DFT results

Within r2SCAN meta-GGA, FeGe in I4/mmm is found to have an energy above hull of 102 meV/atom, a cohesive energy of 4.22 eV/atom, a states at Fermi level of 0.48 per eV per atom, an unenhanced Sommerfeld coefficient of 2.24 mJ/(mol K²) and a density of 7.33 g/cm³. Experiment gives FeGe (P213) a Sommerfeld coefficient of 10.6 mJ/(mol K²) (at low temperatures, from the heat capacity, on single crystals). SrZn2MoN4 in Pmn21 was studied in PET-MAD, harmonic, at constant volume, on a structure that the potential relaxed and DFT didn't, where its harmonic heat capacity at 298 K by a learned potential equals 153.6 J/(mol K).